| formula | space group | system | functional | remark | result | experimental value |
|---|---|---|---|---|---|---|
| junction between Ge and ZnxMg1−xSe (x = 0.75), strained to Ge (110) | - | - | HSE06 with spin–orbit coupling | - | valence band offset of Ge with respect to Zn0.75Mg0.25Se 1.715 eV; calculated bandgap of Ge 0.716 eV; calculated bandgap of Zn0.75Mg0.25Se 2.550 eV | - |
| Na3SbO3 | I-43m, no. 217 | Na_Sb defect, at the chemical potential limit most favorable to the defect | r2SCAN with HSE06 band edges | further charges may be stable | defect formation energy of the 0 charge state for EF at the valence band edge 3.54 eV; defect formation energy of the -1 charge state for EF at the valence band edge 4.84 eV; defect formation energy of the -2 charge state for EF at the valence band edge 7.03 eV | - |
| V9Cu | Cmmm, no. 65 | - | r2SCAN | - | lightness (L*) 78; CIELAB red-green coordinate a* -1; CIELAB yellow-blue coordinate b* 2; colour coordinate C* (CIELAB) 2 | - |
| Pnma YF3(010) on I-42d ZnGeP2(110) | - | - | r2SCAN+rVV10 | - | interfacial work of separation 0.22 J/m^2; shortest film–substrate distance 2.86 angstrom; interface dipole 0.15 eV | - |
| CdHg2Zn2Se5 | I-4m2 | +2% biaxial strain in the (001) plane, other dimensions held | r2SCAN | without LO-TO splitting | ω_max(Γ) 202 cm^-1 | - |
| BaSrGe3 | Cmmm, no. 65 | - | r2SCAN | - | real part of the dielectric function at 633 nm 6.2; imaginary part of the dielectric function at 633 nm 11 | - |
| Hf3TiO8 | I-42m, no. 121 | electron transport | r2SCAN with spin–orbit coupling | - | (PF/τ)_max (300 K) 9.4 ×10¹⁰ W/(m K² s); (PF/τ)_max (600 K) 14 ×10¹⁰ W/(m K² s); (PF/τ)_max (900 K) 15 ×10¹⁰ W/(m K² s) | - |
| Ca2Mg3Zn | P63/mmc, no. 194 | - | r2SCAN | - | lightness (L*) 90; CIELAB red-green coordinate a* 0.00; CIELAB yellow-blue coordinate b* 3; colour coordinate C* (CIELAB) 3 | - |
| antifluorite Be2B | Fm-3m | - | r2SCAN | - | real part of the dielectric function at 633 nm -21; imaginary part of the dielectric function at 633 nm 2.1 | - |
| CuF3 | R-3c, no. 167 | - | r2SCAN | - | energy above hull (E_hull) 0.0 meV atom⁻¹; cohesive energy 3.30 eV/atom; ρ 4.52 g/cm^3 | - |
| CuAu12Zn7 | R-3 | - | r2SCAN | - | density of electronic states at εF 0.25 per eV per atom | - |
| TiTa2O6 | P42/mnm, no. 136 | - | r2SCAN+U | - | shear modulus 89.0 GPa; elastic modulus 232 GPa; negative ratio of transverse to axial strain 0.31; ρ 7.92 g/cm^3; modulus of hydrostatic compression 199 GPa; universal elastic anisotropy index 1.7 | - |
| Cu3HfS4 | Amm2, no. 38 | - | r2SCAN | - | interband contribution to ε2 at 0.5 eV 18; interband contribution to ε2 at 0.75 eV 4.5; interband contribution to ε2 at 1 eV 3.4; interband contribution to ε2 at 1.25 eV 2.3; interband contribution to ε2 at 1.5 eV 2.1; interband contribution to ε2 at 2 eV 3.0 | - |
| LaCuMgFeO6 | Pc, no. 7 | - | r2SCAN+U | - | K0 127 GPa | - |
| Mg2AgGe2 | P4/mbm, no. 127 | - | r2SCAN | - | unscreened plasma energy of the conduction electrons 5.46 eV; smallest principal value of unscreened ħω_p 4.63 eV; lowest volume plasmon energy Ep 2.00 eV; transparency window width above the plasmon energy 0.00 eV; solar absorptance of an opaque sample 38 % | - |
| RuSi4P4 | P1 | holes | r2SCAN with spin–orbit coupling | - | peak relaxation-time-normalized power factor at 300 K with S at least 100 μV K⁻¹ in absolute value 13 ×10¹⁰ W/(m K² s) | - |
| Ca3PF3 | P21/m, no. 11 | - | r2SCAN | without LO-TO splitting | ω_max(Γ) 485 cm^-1 | - |
| NbVCo3 | P-1, no. 2 | - | r2SCAN | - | atomic volume 12.6 Å³ per atom | - |
| Ca3Si2P4 | P21/c, no. 14 | electron transport | HSE06 with spin–orbit coupling | - | Seebeck coefficient at 300 K and a carrier concentration of 1e+18 cm⁻³ -534 μV/K; Seebeck coefficient at 300 K and a carrier concentration of 1e+19 cm⁻³ -337 μV/K; Seebeck coefficient at 300 K and a carrier concentration of 1e+20 cm⁻³ -150 μV/K; Seebeck coefficient at 300 K and a carrier concentration of 1e+21 cm⁻³ -37 μV/K | - |
| RhO(OH) | Pmn21, no. 31 | - | r2SCAN shifted to the HSE06 gap | - | threshold energy for direct absorption of 1 per micrometer 3.25 eV; calculated optical absorption onset relative to Eg 0.45 eV; threshold energy for direct absorption of 10 per micrometer 3.33 eV; direct absorption coefficient at 589 nm 0.00 per μm; theoretical maximum power conversion efficiency of a 0.5 μm thick solar cell from direct absorption 2.2 % | - |
| Mg4CdSe5 | P3m1, no. 156 | - | r2SCAN+rVV10 and r2SCAN | signs depend on the cell's orientation | piezo coefficient d15 10.7 pC/N; piezo coefficient d22 -0.3 pC/N; piezo coefficient d31 5.0 pC/N; piezo coefficient d33 -10.5 pC/N | - |
| SrHfVO5(100) | C2/c, no. 15 | top layer O, then O and SrHfVO | r2SCAN+U | - | surface energy per unit area 0.66 J/m^2 | - |
| Rh3In2Ga | Cmmm | - | r2SCAN | - | unscreened plasma energy of the conduction electrons 5.01 eV; smallest principal value of unscreened ħω_p 4.49 eV; lowest volume plasmon energy Ep 16.95 eV; solar absorptance of an opaque sample 45 %; visible light transmittance of a 10 nm film 30 %; width of the energy range where the principal components of Re ε differ in sign 0.00 eV | - |
| In3Ti2S8 | Imm2, no. 44 | double counting: fixed, bands: pbesol, kelvin: 600 | PBEsol+DMFT at 600 K with a fixed double counting | - | minimum of the magnetic-ion character at the VBM and at the CBM (DMFT, 0 if gapless or if the gap is set by a wide band) 0.00 % | - |
| Na3NO4 | Pbca | - | r2SCAN | - | energy above hull (E_hull) 0.0 meV atom⁻¹; cohesive energy 3.57 eV/atom; ρ 2.64 g/cm^3 | - |
| KBrF6 | R-3m, no. 166 | - | rSCAN | - | calculated band gap Eg 4.31 eV | - |
| amorphous Na0.2222Si0.2222O0.5556 | - | Ti_Si defect, average over sites | HSE06 | this method failed its lab check; a learned potential made the glass; HSE06 spreads holes too much in silica | (-/0) CTL above the VBM 4.53 eV; (-/0) CTL below the CBM 0.69 eV | - |
| Y3Zn4Si2 | C2/m, no. 12 | - | r2SCAN | - | elastic constant C11 146 GPa; elastic constant C12 64.5 GPa; elastic constant C13 25.0 GPa; elastic constant C22 166 GPa; elastic constant C23 65.1 GPa; elastic constant C33 168 GPa | - |
| Ca3SiO4Cl2 | P21/c, no. 14 | - | r2SCAN | - | atomic volume 17.2 Å³ per atom | volume 17.10 Å³/atom (diffraction) |
| Ruddlesden–Popper Li2CaTa2O7 | Pnma, no. 62 | - | r2SCAN | - | nearest-neighbour Ta–O distance 1.86 angstrom; nearest-neighbour Li–O distance 1.95 angstrom; nearest-neighbour Ca–O distance 2.33 angstrom | - |
| KTl2SbBr6 | R3, no. 146 | - | r2SCAN with spin–orbit coupling | - | SOC-induced valence-band spin splitting 7 meV; coefficient α of the SOC-induced valence-band spin splitting 0.09 eV Å; conduction-band spin splitting Δc 14 meV; spin-splitting parameter α of the conduction band 0.16 eV Å | - |
| Mg2VWO6 | P21/c, no. 14 | - | r2SCAN+U | - | calculated band gap Eg 1.16 eV | - |